Calculated properties

## Ag<sub>2</sub>AlPdSc<sub>4</sub> (R-3m)
r2SCAN results
incompressibility: 94 GPa

## D019 Fe<sub>3</sub>Sn (P6<sub>3</sub>/mmc), ε<sub>biax</sub> = -2.4% in the (0001) plane
r2SCAN+SOC results
electronic density of states near the Fermi level (within about 0.2 eV): 0.515 states/eV per atom
maximum atom-resolved spin moment: 2.700 μ_B
maximum absolute local orbital moment: 0.059 μ_B
experiment: unstrained Fe3Sn (D0_19, P63/mmc): ordered moment = 2.27 μB (for Fe, 77 K)

## PtS<sub>2</sub> (R-3m)
r2SCAN+rVV10 shifted to the HSE06 gap results
theoretical onset–gap separation (E<sub>onset</sub> − E<sub>gap</sub>): 0.33 eV
E<sub>onset</sub> (direct absorption, α = 10/μm): 2.18 eV
ideal solar cell efficiency for a 0.5 μm thick absorber with direct absorption only: 20.4 %

## ZrPd (Cmcm)
LAK results
ΔH<sub>f</sub>: -0.54 eV atom⁻¹
experiment: ZrPd (Cm): formation enthalpy = -122.6 kJ/mol (high-temperature mixing calorimetry at 1400 K)

## Y3Si3O10F (P21/c)
r2SCAN results
average Bader volume per Y atom: 12.4 Å^3
average Bader volume per Si atom: 2.8 Å^3
average Bader volume per O atom: 15.2 Å^3
average Bader volume per F atom: 13.3 Å^3

## Ag<sub>4</sub>CaIn (F-43m)
r2SCAN results
ratio of absorption cross-section to particle volume for a small sphere suspended in water at wavelengths of 400 to 700 nm: 20 μm²/μm³
ratio of absorption cross-section to particle volume for a small sphere suspended in water at wavelengths of 700 to 1350 nm: 4.8 μm²/μm³

## MnPdPt<sub>2</sub> (P4/mmm)
r2SCAN results
ratio of absorption cross-section to particle volume for a small sphere suspended in water at wavelengths of 400 to 700 nm: 12 μm²/μm³
ratio of absorption cross-section to particle volume for a small sphere suspended in water at wavelengths of 700 to 1350 nm: 4.4 μm²/μm³

## HoTb<sub>2</sub>Te<sub>6</sub>Tl<sub>3</sub> (C2/m)
r2SCAN+rVV10 shifted to the HSE06 gap results
refractive index at 589 nm for light polarized along b: 3.50
index of refraction for a-polarized light (589 nm): 3.50
refractive index n for 589 nm light polarised normal to (001): 3.56

## CuMgScSe<sub>3</sub> (Cmcm)
r2SCAN results
electron effective mass along the a axis: 0.42 m₀
effective electron mass in the b direction: 2.6 m₀
conduction-band effective mass along c: 2.8 m₀

## Ba<sub>3</sub>O<sub>7</sub>Ti<sub>2</sub> (Fmm2), V<sub>Ti</sub>, at the allowed chemical potentials that minimize its formation energy
r2SCAN with HSE06 band edges results
remark: further charges may be stable
defect formation energy of the +2 charge state for E<sub>F</sub> at the valence band edge: 2.55 eV
defect formation energy of the +1 charge state for E<sub>F</sub> at the valence band edge: 3.61 eV
defect formation energy of the 0 charge state for E<sub>F</sub> at the valence band edge: 4.53 eV
defect formation energy of the -1 charge state for E<sub>F</sub> at the valence band edge: 6.04 eV
defect formation energy of the -2 charge state for E<sub>F</sub> at the valence band edge: 7.44 eV
defect formation energy of the -3 charge state for E<sub>F</sub> at the valence band edge: 8.38 eV

## Cr<sub>6</sub>Ge<sub>6</sub>Y (Amm2), (100)-oriented surface, outermost layer half a plane of YGe<sub>2</sub>, subsurface 3 Cr
r2SCAN results
direction-averaged surface stress (tensile positive): 0.3 N/m

## ordered PbS<sub>0.25</sub>Se<sub>0.5</sub>Te<sub>0.25</sub> (P4/mmm), ε<sub>biax</sub> = +0.5% in the (001) plane
PET-MAD-S 1.6 (machine-learned potential) results
lowest ω<sub>opt</sub>(Γ) (< 0 if imaginary): -74.43 cm⁻¹

## MoTa<sub>4</sub> (I4/m)
PET-OMAD-S (machine-learned potential) results
lowest ω<sub>opt</sub>(Γ) (< 0 if imaginary): 103.2 cm⁻¹

## CFNSSn (Pnma), (010)-oriented surface, outermost layer half a plane of CFNSSn, subsurface CFNSSn
r2SCAN+rVV10 results
vertical relaxation of surface tin (negative towards the centre of the slab): -0.17 Å
vertical relaxation of surface carbon (negative towards the centre of the slab): -0.24 Å
vertical relaxation of surface nitrogen (negative towards the centre of the slab): -0.42 Å
vertical relaxation of surface sulfur (negative towards the centre of the slab): -0.03 Å
vertical relaxation of surface fluorine (negative towards the centre of the slab): -0.01 Å

## IrAs<sub>3</sub>(100) [Im-3] with a Ru(10-10) [P6<sub>3</sub>/mmc] overlayer
r2SCAN+rVV10 results
remark: this method failed a lab check: work of separation
work of separation (WoS): 3.58 J m-2

## Mo<sub>2</sub>TaV<sub>5</sub> (I4/mmm)
r2SCAN results
interband contribution to ε<sub>2</sub> at 0.5 eV: 78
interband contribution to ε<sub>2</sub> at 0.75 eV: 43
interband contribution to ε<sub>2</sub> at 1 eV: 30
interband contribution to ε<sub>2</sub> at 1.25 eV: 25
interband contribution to ε<sub>2</sub> at 1.5 eV: 24
interband contribution to ε<sub>2</sub> at 2 eV: 25

## Ba2Zn2Bi3 (Cmcm)
r2SCAN+rVV10 results
optical reflectivity R at 450 nm: 50 %
optical reflectivity R at 550 nm: 50 %
optical reflectivity R at 633 nm: 52 %
optical reflectivity R at 650 nm: 51 %

## As<sub>4</sub>Cu<sub>6</sub>S<sub>12</sub>Zn<sub>3</sub> (R3), (11-20)-oriented surface, outermost layer S, subsurface Cu and ZnS, from the bulk band edges
HSE06 results
surface ionization potential (IP): 5.72 eV

## Mn4Co3Ni (I4/mmm), (100) surface, 10.0 Å film
HSE12 results
remark: doubtful: the cells may be in different spin or electronic states, so their differences needn't come from the stated change
work function: 4.06 eV

## B<sub>2</sub>Ru<sub>2</sub>Sr (I4/mmm)
r2SCAN results
a-axis plasma energy: 3.0 eV
ħω_p,c: 1.0 eV

## CaCuAuSi<sub>2</sub> (I4/mmm), disordered solid solution
r2SCAN results
ΔH<sub>f</sub>: -0.47 eV atom⁻¹

## O<sub>4</sub>SiSr<sub>2</sub> (P2<sub>1</sub>/m)
HSE06 results
m<sub>e</sub>*: 0.45 m₀

## ordered LaTe<sub>0.75</sub>S<sub>0.25</sub> (R-3m), wavelength: 633, thickness: 10
r2SCAN results
minimum plasma energy over polarizations: 2.80 eV
middle principal plasma frequency normalised by the highest: 1
633 nm reflectivity: 30 %
LSPR quality factor −ε′/ε″ (λ = 633 nm): 0.26
lightness L*: 49
red–green coordinate a*: 12

## F<sub>12</sub>Na<sub>2</sub>NiRh<sub>3</sub> (R-3m)
r2SCAN+U results
Rh–F nearest-neighbor distance: 1.99 Å
Ni–F nearest-neighbor distance: 2.00 Å
Na–F nearest-neighbor distance: 2.40 Å